{"compound": "As2F2GeO4", "space_group": "P1, no. 1", "method": "GGA-PBE", "crystallographic density Dx [g/cm³]": 2.96, "signed distance to the hull of all other phases (positive above) [meV atom⁻¹]": -6, "cohesive energy [eV/atom]": 4.34}
{"compound": "B2 MgAg", "space_group": "Pm-3m", "method": "PET-OMAD-S (machine-learned potential)", "Poisson's ratio (Hill)": 0.322, "aggregate compressional wave velocity VP [km s⁻¹]": 4.074, "polycrystalline transverse sound velocity [km s⁻¹]": 2.089, "elastic-constant Debye temperature TD [K]": 267.6}
{"compound": "Mg3P4PoSn2", "space_group": "P1, no. 1", "method": "r²SCANh", "computed direct gap Eg^dir [eV]": 1.93, "crystallographic density Dx [g/cm³]": 3.99, "signed distance to the hull of all other phases (positive above) [meV atom⁻¹]": 47}
{"compound": "AuKTe", "space_group": "Cmcm, no. 63", "method": "r²SCAN+rVV10", "crystallographic density Dx [g/cm³]": 5.98, "cohesive energy [eV/atom]": 3.10}
{"compound": "ordered K0.5Na0.5I", "space_group": "P4/mmm, no. 123", "method": "GGA-PBEsol", "bulk modulus B0 [GPa]": 14}
{"compound": "HfK2Se3", "space_group": "R-3, no. 148", "method": "r²SCAN+rVV10", "atomic volume [Å3/atom]": 28}
{"compound": "cubic O3Re", "system": "at 20 GPa", "method": "r²SCAN", "D(E) averaged from about 0.2 eV below to about 0.2 eV above EF [states/eV per atom]": 0.193, "mean magnitude of the group velocity on the Fermi surface [10⁵ m/s]": 9.605}
{"compound": "BiPb2PdSr", "space_group": "I4mm, no. 107", "method": "r²SCAN", "magnetic moment [μB/atom]": 0.0}
{"compound": "As3PO2S4", "space_group": "P-1", "method": "r²SCAN+D4", "crystallographic density Dx [g/cm³]": 2.99, "signed distance to the hull of all other phases (positive above) [meV atom⁻¹]": 142}
{"compound": "LiMg2ScSi2", "space_group": "P-4m2, no. 115", "method": "HSE06", "computed band gap Eg [eV]": 0.9}
{"compound": "CNNbV", "space_group": "P3m1, no. 156", "system": "biaxially strained by -1.5% in the (0001) plane", "method": "rVV10", "D(E) averaged from about 0.4 eV below to about 0.4 eV above EF [states/eV per atom]": 0.471}
{"compound": "Mg3O12Sc2Si3", "space_group": "Pnma, no. 62", "method": "r²SCAN", "formation energy [eV/atom]": -3.3}
{"compound": "ordered Sc0.75Ga0.25N", "space_group": "R-3m, no. 166", "system": "cell parameters taken from Sc3InN4", "method": "GGA-PBEsol", "computed band gap Eg [eV]": 0.5}
{"compound": "rock-salt MgO", "method": "PW91", "atomic volume [Å3/atom]": 10, "expt.": "volume = 9.31 Å³/atom (296 K, diffraction)"}
{"compound": "CsSe6Sn2Tl", "space_group": "P1, no. 1", "method": "HSE06", "computed direct gap Eg^dir [eV]": 1.94}
{"compound": "ILuO", "space_group": "P4/nmm, no. 129", "method": "PBE0", "bandgap calculated with the PBE0 hybrid functional [eV]": 4.90}
{"compound": "Pt5Y", "space_group": "P6/mmm, no. 191", "method": "r²SCAN", "ρλ along the c-axis [10⁻¹⁶ Ω m²]": 6.587}
{"compound": "WC-type NbN", "space_group": "P-6m2", "method": "r²SCAN", "crystallographic density Dx [g/cm³]": 8.17, "signed distance to the hull of all other phases (positive above) [meV atom⁻¹]": 6, "cohesive energy [eV/atom]": 6.94, "total density of states (TDOS) at EF [per eV per atom]": 0.08, "expt.": "NbN (fcc, Fm-3m): density = 8.47 g/cm³; NbN (phase not stated): cohesive energy = 7.51 eV per atom"}
{"compound": "Cd3CsLiO4", "space_group": "Cm, no. 8", "system": "gap: HSE06, wavelength: 450, thickness: 500", "method": "r²SCAN with independent particles and HSE06's gap, at long wavelengths", "static refractive index in the independent-particle approximation": 2.06, "static birefringence Δn (IPA)": 0.029}
{"compound": "AgLiO4Y2", "space_group": "C2, no. 5", "method": "r²SCAN", "crystallographic density Dx [g/cm³]": 5.38, "signed distance to the hull of all other phases (positive above) [meV atom⁻¹]": 93, "cohesive energy [eV/atom]": 5.75}
{"compound": "ordered Mg0.6Zn0.4F2", "space_group": "C2/m, no. 12", "method": "r²SCAN", "atomic volume [Å3/atom]": 11}
{"compound": "C4NbTa2V", "space_group": "P4/mmm, no. 123", "method": "MACE-MPA-0 (machine-learned potential)", "Hill-averaged shear modulus GH [GPa]": 203.1, "Hill Young's modulus EH [GPa]": 508.9, "single-crystal elastic constant C11 [GPa]": 715.4, "single-crystal elastic constant C12 [GPa]": 160.9, "single-crystal elastic constant C13 [GPa]": 157.4, "single-crystal elastic constant C33 [GPa]": 706.2}
{"compound": "ordered Ba0.5Sr0.5Zr0.5Ti0.5O3", "space_group": "F-43m, no. 216", "method": "r²SCAN", "hole effective mass (harmonic mean over directions) [m0]": 1.243, "Hill-averaged shear modulus GH [GPa]": 104.7, "Hill Young's modulus EH [GPa]": 261.9, "highest Γ-point phonon frequency of the simulation cell [cm⁻¹]": 814.3, "Poisson's ratio (Hill)": 0.250, "aggregate compressional wave velocity VP [km s⁻¹]": 7.426}
{"compound": "MoN2Ti", "space_group": "P-6m2, no. 187", "method": "GGA-PBE", "lowest zone-center optical phonon frequency (negative if imaginary) [cm⁻¹]": 234.3}
{"compound": "Na3LuSnO5", "space_group": "C2/m", "system": "gap: HSE06, wavelength: 589, thickness: 500", "method": "r²SCAN with independent particles and HSE06's gap", "independent-particle electronic dielectric constant": 3.21}
{"compound": "Ga2Se2S", "space_group": "Cc", "method": "r²SCAN+rVV10", "crystallographic density Dx [g/cm³]": 4.60, "signed distance to the hull of all other phases (positive above) [meV atom⁻¹]": 3, "cohesive energy [eV/atom]": 3.63}
{"compound": "Na2PRu", "space_group": "P4/nmm, no. 129", "method": "r²SCAN", "crystallographic density Dx [g/cm³]": 3.32, "cohesive energy [eV/atom]": 3.44, "total density of states (TDOS) at EF [per eV per atom]": 0.315}
{"compound": "Mg3SiTe", "space_group": "Pmmm", "method": "MACE-MPA-0 (machine-learned potential)", "bulk modulus B0 [GPa]": 39}
{"compound": "Rb2Te9", "space_group": "C2, no. 5", "method": "HSE06", "computed band gap Eg [eV]": 0.7}
{"compound": "BaPdAl", "space_group": "P4/nmm", "method": "r²SCAN+rVV10", "crystallographic density Dx [g/cm³]": 5.49, "cohesive energy [eV/atom]": 4.06, "total density of states (TDOS) at EF [per eV per atom]": 0.62}
{"compound": "CdInPt", "space_group": "F-43m, no. 216", "method": "r²SCAN", "crystallographic density Dx [g/cm³]": 10.76, "signed distance to the hull of all other phases (positive above) [meV atom⁻¹]": 25, "cohesive energy [eV/atom]": 3.51, "total density of states (TDOS) at EF [per eV per atom]": 0.40}
{"compound": "ordered NaW1.5Mo1.5S3", "space_group": "P-6, no. 174", "method": "r²SCAN", "magnetic moment [μB/atom]": 0.0}